Y2MnCrO6 [P2_1/c], T/K = 300 | r2SCAN+U | lattice thermal conductivity (a) 7.2 W/(m K) | lattice thermal conductivity (b) 7.8 W/(m K) | lattice thermal conductivity (c) 7.5 W/(m K)
CdZnSeS [P3m1], T/K = 300 | r²SCAN | lattice thermal conductivity 6.0 W/(m K) | isotopically pure lattice thermal conductivity 6.1 W/(m K) | lattice thermal conductivity in 100 nm grains 2.8 W/(m K) | lattice thermal diffusivity 3.7 mm²/s | isochoric heat capacity 1.63 MJ/(m³ K) | heat capacity weighted anharmonic linewidth percent of frequency 3.3
Sr4CoTaO8 [Cmmm], T/K = 600 | r2SCAN+U | lattice thermal conductivity (a) 3.6 W/(m K) | lattice thermal conductivity (b) 2.8 W/(m K) | lattice thermal conductivity (c) 3.5 W/(m K)
ZrAl3-type Pd3In [I4/mmm], T/K = 600 | r²SCAN (remark: metallic, and in good metals electrons carry most of the heat; by r2SCAN, their part is 85 W/(m K) at 300 K; the lattice part leaves out scattering by electrons, so may be too high) | lattice thermal conductivity 2.7 W/(m K) | isotopically pure lattice thermal conductivity 2.7 W/(m K) | lattice thermal conductivity in 100 nm grains 2.4 W/(m K) | lattice thermal diffusivity 1.0 mm²/s | isochoric heat capacity 2.57 MJ/(m³ K) | heat capacity weighted anharmonic linewidth percent of frequency 5.2
farringtonite-type cobalt(II) phosphate, T/K = 600 | r2SCAN+U | lattice thermal conductivity (a) 2.5 W/(m K) | lattice thermal conductivity (b) 1.6 W/(m K) | lattice thermal conductivity (c) 2.3 W/(m K)
1T-platinum disulfide, T/K = 300 | r2SCAN+rVV10 | lattice thermal conductivity (a) 130 W/(m K) | lattice thermal conductivity (b) 130 W/(m K) | lattice thermal conductivity (c) 4.4 W/(m K); vs experiment: PtS2 (P-3m1): thermal conductivity = 85.6 W/(m K) (film, 4 nm, in the basal plane, 295 K, optothermal Raman)
SbTeSe [C2/m], at 300 K | r2SCAN+rVV10 | lattice thermal conductivity 1.2 W/(m K) | isotopically pure lattice thermal conductivity 1.2 W/(m K) | lattice thermal conductivity in 100 nm grains 0.93 W/(m K) | lattice thermal diffusivity 0.90 mm²/s | isochoric heat capacity 1.32 MJ/(m³ K) | heat capacity weighted anharmonic linewidth percent of frequency 7.4
Cu2FeInS4 [I-42m], at 300 K | r²SCAN | lattice thermal conductivity (a) 10 W/(m K) | lattice thermal conductivity (b) 10 W/(m K) | lattice thermal conductivity (c) 10 W/(m K)
BaGaGeH [P3m1], T/K = 600 | r²SCAN | lattice thermal conductivity 3.4 W/(m K) | isotopically pure lattice thermal conductivity 3.4 W/(m K) | lattice thermal conductivity in 100 nm grains 2.8 W/(m K) | lattice thermal diffusivity 1.9 mm²/s | isochoric heat capacity 1.75 MJ/(m³ K)
BaCa3F8 [Pm-3m], at 300 K | r²SCAN | lattice thermal conductivity 2.5 W/(m K) | isotopically pure lattice thermal conductivity 2.5 W/(m K) | lattice thermal conductivity in 100 nm grains 2.0 W/(m K) | lattice thermal diffusivity 0.99 mm²/s | isochoric heat capacity 2.48 MJ/(m³ K) | heat capacity weighted anharmonic linewidth percent of frequency 6.8
Pt2SeS3 [C2/m], T/K = 300 | r2SCAN+rVV10 | lattice thermal conductivity 65 W/(m K) | isotopically pure lattice thermal conductivity 68 W/(m K) | lattice thermal conductivity in 100 nm grains 21 W/(m K) | lattice thermal diffusivity 36 mm²/s | isochoric heat capacity 1.79 MJ/(m³ K) | heat capacity weighted anharmonic linewidth percent of frequency 0.26
kesterite Cu2BeSnSe4, T/K = 300 | r²SCAN | lattice thermal conductivity 6.2 W/(m K) | isotopically pure lattice thermal conductivity 6.3 W/(m K) | lattice thermal conductivity in 100 nm grains 2.8 W/(m K) | lattice thermal diffusivity 3.5 mm²/s | isochoric heat capacity 1.77 MJ/(m³ K) | heat capacity weighted anharmonic linewidth percent of frequency 1.9